Calculated properties

Task: estimate the DFT (r2SCAN) result for TaMnFeAl (space group F$\bar{4}$3m).
Answer: intraband plasma frequency 3.29 eV, rms electron group velocity at E$_{F}$ 4.00 ×10⁵ m/s, ρλ 19.7 ×10⁻¹⁶ Ω m² and current spin polarisation P 71 %

Task: estimate the DFT (r2SCAN) result for Ba$_{2}$AgSi$_{3}$ (space group Fddd).
Answer: V$_{zz}$ at the Ag nucleus 19.4 ×10²¹ V/m² and EFG asymmetry (Ag) 0.03

Task: estimate the DFT (r2SCAN) result for Nb2As (space group Pnma).
Answer: worst-axis resistivity scaling figure of merit ρ$_{0}$ × λ 18.1 ×10⁻¹⁶ Ω m²

Q: What does hybrid DFT (HSE06) give for Ga$_{2}$Se$_{2}$Te (space group I4$_{1}$md) (-4.5% biaxial strain in the (110) plane, other dimensions held)?
A: The wavenumber of the lowest-lying optical phonon at the Brillouin zone centre (negative if imaginary) is 47.53 cm⁻¹.

Task: estimate the mBEEF result for ordered Hf$_{0.5}$Zr$_{1.5}$PbAs (space group P$\bar{6}$m2).
Answer: DOS near E$_{F}$ (about ±0.4 eV) 0.665 states/eV per atom

Task: estimate the hybrid DFT (HSE06) result for CaMgSe$_{2}$ (space group Cmcm) (on the lattice of CaMgS2).
Answer: mean nearest-neighbor separation 2.550 angstrom and average distance from the Se site to its first coordination shell 2.722 angstrom

Q: What does DFT (r2SCAN) give for W2CoB2 (space group Immm)?
A: The unscreened Drude plasma energy is 4.45 eV, the smallest eigenvalue of the unscreened plasma frequency tensor is 3.75 eV, the solar absorptance of an opaque sample is 43 %, the T$_{lum}$ (film thickness 10 nm) is 19 %, the hyperbolic bandwidth is 0.00 eV and the average interband contribution to Im(ε) in the 800–2500 nm range is 37.

In experiments on Mg0.5Zn0.5O (alloy, P63mc), the band gap is 4.5 eV (film).
Q: What does r²SCAN0 give for ordered Mg$_{0.5}$Zn$_{0.5}$O (space group R3m) (+1.2% biaxial strain in the (10-10) plane)?
A: The calculated energy band gap is 4.36 eV.

Task: estimate the Meep, on r²SCAN result for Ni5B2 (space group C2/c).
Answer: wire-grid polarizer extinction ratio at 365 nm 24.8 dB and TM transmittance of the wire-grid polarizer at 365 nm 65 %

Q: What does DFT (r2SCAN) give for Zr5AgHg2 (space group P-4m2)?
A: The heat of formation is -0.11 eV per atom.

Task: estimate the DFT (r2SCAN) result for HfZrAu (space group P4/mmm).
Answer: density of states at the Fermi energy 0.37 per eV per atom

Q: What does DFT (r2SCAN) give for Ba2MgSi2O7 (space group P-421m)?
A: The d$_{NN}$(Si–O) is 1.61 angstrom, the d$_{NN}$(Mg–O) is 1.97 angstrom and the d$_{NN}$(Ba–O) is 2.66 angstrom.

Task: estimate the an independent-particle absorption spectrum (r²SCAN+U, shifted to HSE06's gap) result for Ti$_{2}$V$_{4}$O$_{9}$ (space group P$\bar{3}$c1) (gap: HSE06, wavelength: 540, thickness: 500).
Answer: calculated offset of the absorption edge above E$_{g}$ 0.01 eV, index of refraction at 540 nm 2.75 and Δn at 540 nm 3.076

Task: estimate the DFT (r2SCAN) result for Ti2Sb (space group Pnma).
Answer: ε$_{2}$^inter(0.5 eV) 68, ε$_{2}$^inter(0.75 eV) 35, ε$_{2}$^inter(1 eV) 30, ε$_{2}$^inter(1.25 eV) 27, ε$_{2}$^inter(1.5 eV) 25 and ε$_{2}$^inter(2 eV) 19

Task: estimate the DFT (r2SCAN) result for Mo6Fe11C5 (space group C2/m).
Answer: elastic constant C$_{46}$ -9.2 GPa

Q: What does rVV10 give for ordered In$_{0.375}$Ga$_{0.625}$Se$_{0.625}$S$_{0.375}$ (space group P3m1) (-0.75% biaxial strain in the (0001) plane)?
A: The wavenumber of the lowest-lying optical phonon at the Brillouin zone centre (negative if imaginary) is 12.97 cm⁻¹.

Task: estimate the DFT (r2SCAN) result for Hf24Si7PoO64 (space group P-42m).
Answer: V/N 10.7 Å^3/atom

Q: What does DFT (r2SCAN) give for ordered In$_{0.2}$Ga$_{0.6}$Al$_{0.2}$N (space group R3m)?
A: The wavenumber of the lowest-lying optical phonon at the Brillouin zone centre (negative if imaginary) is 69.00 cm⁻¹.

Q: What does r²SCAN+rVV10 give for AgCuCdSiTe4 (space group I-4)?
A: The total magnetic moment per atom is 0.00 μ_B/atom.

Q: What does DFT (LDA) give for Y$_{4}$Te$_{3}$S$_{4}$ (space group C2/m) (+2.4% shear strain between [100] and [010])?
A: The calculated energy band gap is 1.15 eV.

Task: estimate the r²SCAN+rVV10 result for Y$_{4}$GaTe$_{2}$Se (space group P2/m).
Answer: ε$_{2}$^inter(0.5 eV) 9.6, ε$_{2}$^inter(0.75 eV) 13, ε$_{2}$^inter(1 eV) 17, ε$_{2}$^inter(1.25 eV) 13, ε$_{2}$^inter(1.5 eV) 11 and ε$_{2}$^inter(2 eV) 7.5

Measurements on CrSi2 (P6222) find a shear modulus of 153.3 GPa (single crystal) and a Young's modulus of 354.6 GPa.
Q: What does DFT (r2SCAN) give for CrSi2 (space group Fddd)?
A: The modulus of elasticity in shear is 155.9 GPa and the modulus of elasticity is 377 GPa.

Q: What does optPBE-vdW give for Cd$_{5}$OS$_{4}$ (100) (space group I$\bar{4}$m2) (8.1 Å film) (remark: doubtful: the cells may differ in a second way, such as a distortion that only some of them made, so their differences needn't come from the stated change)?
A: The surface ionization energy is 5.95 eV.

Q: What does DFT (r2SCAN) give for Hf$_{2}$TiPt$_{3}$Zn$_{3}$ (130) (space group Cmcm)?
A: The E$_{vac}$ − E$_{F}$ is 4.21 eV.

Q: What does DFT-PBEsol give for Ca$_{4}$Ni$_{4}$Al (space group C2/m)?
A: The wavenumber of the lowest-lying optical phonon at the Brillouin zone centre (negative if imaginary) is 100.1 cm⁻¹.

Task: estimate the DFT (r2SCAN) result for Pb2CdS2Se (space group C2).
Answer: V/N 25.4 Å^3/atom

Task: estimate the r²SCAN and r²SCAN+rVV10 result for Tl$_{3}$SbS$_{3}$ (space group R3m).
Answer: high-frequency dielectric constant 9.09, ε$_{ion}$ 12.7, RI 3.01, birefringence 0.231, sub-gap reflectivity R 0.252 and clamped-ion polarisability 33.7 Å³ per formula unit

Q: What does r²SCAN + SOC give for BaAu2SnS4 (space group C2221) (remark: The undoped crystal's own electrons and holes change the coefficient by 10 μV/K or more up to 10¹⁸ per cm³ at 900 K, and the second set's often at heavier doping and lower temperature too. Those values hang on the gap, and on giving electrons and holes the same relaxation time. r2SCAN usually makes a gap too narrow. HSE06 gives these bands a gap of 1.40 eV)?
A: The undoped conductivity σ divided by scattering time τ at 600 K is 0.00031 ×10¹⁸ per Ω m s and the undoped conductivity σ divided by scattering time τ at 900 K is 0.011 ×10¹⁸ per Ω m s.

Task: estimate the DFT (r2SCAN) result for CoU$_{2}$S$_{5}$ (space group C2/c).
Answer: ratio of bulk to shear moduli (K/G) 2.19, longitudinal elastic wave velocity (v$_{l}$) 4.10 km/s, shear-wave speed c$_{s}$ 2.18 km/s, Debye-averaged speed of sound 2.44 km/s, Debye temp. 269 K and minimum lattice thermal conductivity κ$_{min}$ 0.64 W/m·K

Q: What does DFT (r2SCAN) give for the Al$_{Si}$–Y$_{Zr}$ center in zircon (ZrSiO$_{4}$)?
A: The binding energy for Al$_{Si}^{×}$ + Y$_{Zr}$′ ⇌ (Al$_{Si}$–Y$_{Zr}$)′ (positive = bound) is -0.08 eV and the binding energy for Al$_{Si}$′ + Y$_{Zr}$′ ⇌ (Al$_{Si}$–Y$_{Zr}$)′′ (positive = bound) is -0.43 eV.

Task: estimate the DFT (r2SCAN) result for ordered Ti$_{3}$Ta$_{0.5}$Nb$_{0.5}$ (space group P2$_{1}$/m) (2 + 2 superlattice).
Answer: mean Nb–neighbor distance (12 nearest neighbors) 2.928 angstrom and mean Ta–neighbor distance (12 nearest neighbors) 2.919 angstrom

Task: estimate the DFT (r2SCAN) result for Nb$_{12}$Ga$_{3}$Si (space group Pmmm).
Answer: ε$_{2}$^inter(3 eV) 23 and ε$_{2}$^inter(5 eV) 10